Computed values

Task: estimate the r2SCAN meta-GGA result for tristrontium silicate in I4/mcm, #140.
Answer: minimum silicon–oxygen bond distance d_min 1.63 Å and minimum strontium–oxygen bond distance d_min 2.48 Å

Q: What does r2SCAN meta-GGA give for C15 LaRu2 in Fd-3m (remark: The state that began with all its spins parallel has moments of quite other sizes, and lies 0.56 meV per spin above this order in r2SCAN, which is far less than in the model. So its spins don't follow the model, and none of these values can be relied on)?
A: The Néel temperature is 200 K, the mean-field transition temperature TMF is 282 K and the magnon bandwidth is 372 meV.

Task: estimate the r2SCAN meta-GGA result for NiPt5Fe2 in I4/mmm, #139.
Answer: a-axis length 5.480 Å, c-axis length 7.556 Å, density 16.77 g cm⁻³ and mean distance to the closest neighbouring atom 2.706 Å

Q: What does r2SCAN+rVV10 give for Cs2MgCl4 in Pnma?
A: The distance to the convex hull is 30 meV atom⁻¹, the cohesive energy of the solid is 3.55 eV atom⁻¹ and the density is 3.08 g cm⁻³.

Task: estimate the r2SCAN0 result for ZnAlPSe in R3m, #160 (ε_biax = +1.6% in the (0001) plane).
Answer: calculated direct gap Eg,dir 3.912 eV

Q: What does r2SCAN shifted to the HSE06 gap give for Li4Ca3Sn2N6 in C2/m, #12?
A: The principal index of refraction at λ = 589 nm with vibration direction 40° from c is 2.34, the nb(589 nm) is 2.48 and the refractive index n at 36° from [100] (λ = 589 nm) is 2.49.

Task: estimate the N12 result for BaLuLiS2Te in Cmcm.
Answer: calculated direct gap Eg,dir 1.319 eV

Q: What does r2SCAN meta-GGA give for AgCuGaF6 in C2/c?
A: The b-axis electron effective mass is 21 m_0 and the me*[100] is 49 m_0.

Q: What does r2SCAN meta-GGA give for Ti2TaAl3 in Cmmm, #65?
A: The volume is 16.2 Å³ per atom.

Q: What does r2SCAN meta-GGA give for Cs2CdF4 in I4/mmm, #139?
A: The calculated bandgap is 4.89 eV.

Task: estimate the r2SCAN+rVV10 result for Fm-3m ThN(100) on C2/m SrBi2O4(100) (remark: this method failed a lab check: work of separation).
Answer: work of interfacial separation 2.78 J m-2

Q: What does r2SCAN meta-GGA give for KEu(SO4)2·H2O in P21/c, #14?
A: The G-modulus is 16.0 GPa, the E-modulus is 41.0 GPa, the negative ratio of transverse to axial strain is 0.28, the density is 3.49 g cm⁻³, the bulk modulus is 24.8 GPa and the universal anisotropy index (5G_V/GR + KV/KR − 6) is 3.3.

Task: estimate the DFT (PBEsol) result for NiTiO3 in R32 (-3% biaxial strain in the (0001) plane) (remark: not the ground state).
Answer: magnetic moment 0.40 Bohr magnetons per atom
In the lab, unstrained NiTiO3 (R-3) shows a saturation moment per atom of 0.446 μB (in a saturating field, 1.5 K, pulsed-field magnetisation).

Task: estimate the r2SCAN meta-GGA result for KNa4Cu3F12 in Im-3, #204.
Answer: K 3p electron count per atom (filled states) 6.0, K 3p-band center vs. EF (occupied states) -11.69 eV, Cu 3d electron count per atom (filled states) 8.8, Cu 3d-band center vs. EF (occupied states) -2.19 eV, F 2p electron count per atom (filled states) 5.7 and F 2p-band center vs. EF (occupied states) -3.28 eV

Task: estimate the r2SCAN shifted to the HSE06 gap result for La4PtO7 in C2/m, #12.
Answer: static index of refraction (electronic only) 2.15, ε∞ 4.62, real part of the complex refractive index at 589 nm 2.21, Δn(λ → ∞) 0.119, Δn at 589 nm 0.141 and direct absorption onset at α = 1 μm⁻¹ 3.75 eV

Q: What does r2SCAN meta-GGA give for YGaF6 in Fm-3m (remark: has imaginary modes)?
A: The most negative phonon frequency is -31 cm^-1 and the highest phonon frequency ω_max is 653 cm^-1.

Q: What does r2SCAN meta-GGA give for CaGe2NbO7 in C2, #5?
A: The specific heat cv at 298 K is 0.521 J/(g K).

Q: What does HSE06 hybrid DFT give for Sr2CaSnO in P4/mmm, #123?
A: The calculated bandgap is 0.00 eV.

Task: estimate the r2SCAN+rVV10 result for Tl5Ca2Cd6Te5F11 in P-4m2, #115 (non-spin-polarized).
Answer: formation energy per atom -1.93 eV atom⁻¹

Q: What does r2SCAN meta-GGA give for CuPdOSe in P4/nmm, #129?
A: The minimum oxygen–selenium bond distance d_min is 1.70 Å, the minimum copper–oxygen bond distance d_min is 1.84 Å and the minimum copper–palladium bond distance d_min is 2.64 Å.

Q: What does r2SCAN meta-GGA give for SrIrIn in C2/m?
A: The ħω_p is 3.75 eV, the RMS Fermi velocity is 4.47 ×10⁵ m/s, the product of resistivity and mean free path is 16.9 ×10⁻¹⁶ Ω m², the lowest plasma frequency ωp is 2.37 eV, the largest principal plasma frequency is 4.67 eV and the product of bulk resistivity and mean free path (ρ0λ) along the optimal axis is 10.8 ×10⁻¹⁶ Ω m².

Q: What does r2SCAN+rVV10 give for K2Pd2USe4 in C2/m, #12 (temperature: 300 K)?
A: The v_median of heat carriers along the axis of smallest κ is 1.2 km/s and the median relaxation time of heat-carrying phonons along the lowest-κ direction is 18 ps.

Q: What does r2SCAN+rVV10 give for C78B9Si8N5 glass (mass density 3.133 g cm⁻³) (remark: a learned potential made the glass; the glass is under strong stress)?
A: The pressure is 10.6 GPa.

Q: What does r2SCAN meta-GGA give for Al5BO5 (10-17) in R3, #146 (remark: may be polar)?
A: The γ_surf is 1.56 J m-2.